First-principles data

crystal	space group	case	observed	functional	remark	result
BaSrPbSnO6	P3m1, No. 156	-	-	DFT (r2SCAN)	-	electron effective mass 0.47 m_0
Na3Al(PO4)2	P-4c2, No. 116	-	-	r2SCAN, of the electrons alone, at long wavelengths	-	birefringence 0.001; index of refraction 1.471
YAgTe2	P-421m	-	-	DFT-PBE	doubtful: the k-points may have missed a band edge, or a crossing of bands	calculated bandgap 0.91 eV
galena (PbS)	Fm-3m	-	smallest direct gap 0.41 eV (rocksalt, 300 K)	DFT-PBE	-	calculated E_g (direct) 0.494 eV
SrMg2Si2	I4/mmm	-	-	phonons alone in r2SCAN, at 300 K	-	electron MFP at 300 K from r²SCAN 10.5 nm
AgSO4 (silver(II) sulfate)	C2/c, No. 15	-	-	DFT (r2SCAN)	-	density ρ 4.18 g/cm^3; decomposition energy (negative if stable) 44 meV/atom; crystal binding energy relative to isolated atoms 3.83 eV/atom
YbLuMgSi2	Cmmm, No. 65	-	-	DFT (r2SCAN)	-	density ρ 6.82 g/cm^3; crystal binding energy relative to isolated atoms 4.14 eV/atom; DOS at the Fermi level 1.018 per eV per atom
Ba2TaO3N	Immm	carriers: electrons, per-atom: 0.1	-	DFT (r2SCAN)	-	r2SCAN superconducting transition temperature at a doping of 0.1 electrons per atom 0.7 K; anisotropic T_c at a doping of 0.1 electrons per atom (r2SCAN) 0.9 K; r2SCAN electron-phonon coupling constant λ at a doping of 0.1 electrons per atom 0.38; α²F-weighted log-average phonon energy from r2SCAN with 0.1 excess electrons per atom 24.3 meV
CuAsTe2	P63mc, No. 186	-	-	PBE, averaged at 300 K	-	average effective mass of holes 0.72 m_0
GaAlO3	R3m, No. 160	+1% biaxial strain in the (0001) plane	-	PBE+D3(BJ)	-	hole effective mass (harmonic mean over directions) 0.759 m_0; Hill shear modulus 34.95 GPa; Hill-averaged Young's modulus 93.13 GPa; stiffness matrix element C11 280.7 GPa; stiffness matrix element C12 163.4 GPa
LiV2O2F	I4/mmm, No. 139	-	-	r2SCAN+rVV10	-	net magnetic moment μ 0.00 μ_B/atom
NbBe12	I4/mmm	-	density 2.91 g/cm³ (polycrystal, pressed sample, 100% dense)	DFT (r2SCAN)	-	density ρ 2.97 g/cm^3; decomposition energy (negative if stable) -6 meV/atom; crystal binding energy relative to isolated atoms 4.16 eV/atom; DOS at the Fermi level 0.19 per eV per atom
Ag2MnSe2	P-3m1, No. 164	-	-	r2SCAN+rVV10	-	volume 20.5 Å³ per atom
LuTiRu2	Fm-3m, No. 225	-	-	DFT-PBEsol	-	volume 15.8 Å³ per atom
LuCuS2	P21/c, No. 14	-	-	r2SCAN+rVV10	-	calculated minimum vertical gap between the valence and conduction bands 1.64 eV
CsNa2Br3	Immm, No. 71	-	-	r2SCAN+rVV10	-	E_f -1.85 eV/atom
TiWB	P42/mcm	-	-	a learned potential, which relaxed it where DFT didn't	-	MLIP-relaxed volume 12.17 Å³ per atom; formation energy after relaxation with a machine-learned potential only -0.446 eV/atom; energy above the convex hull after relaxation with a machine-learned potential alone 119 meV/atom
Na3NO4	Cm	-	-	hybrid DFT (HSE06)	-	calculated minimum vertical gap between the valence and conduction bands 5.95 eV
TaB2 (tantalum diboride)	P6/mmm, No. 191	on the lattice of HfB2	-	DFT-PBEsol	-	min. optical phonon freq. at Γ (imag. as negative) 351.9 cm^-1
AlB2-type molybdenum diboride	-	at 5 GPa	MoB2 (P6/mmm) at ambient pressure: volume 8.27 Å³/atom (diffraction)	DFT (LDA)	-	volume 8.3 Å³ per atom
wurtzite GaN	P63mc	-2% uniaxial strain along [0001]	unstrained GaN (P63mc): volume 11.52 Å³/atom (diffraction)	AM05	-	volume 11.4 Å³ per atom
K2PdF4	C2/m	-	-	r2SCAN with independent particles and HSE06's gap	-	spread in the absorption edge across light polarizations 0.14 eV
ScSe (scandium monoselenide)	P63/mmc, No. 194	-	-	linear response in PBEsol	-	electron-phonon interaction constant λ 0.35
TaAl	P-3m1, No. 164	-	-	EAM (force field)	-	volume 17.7 Å³ per atom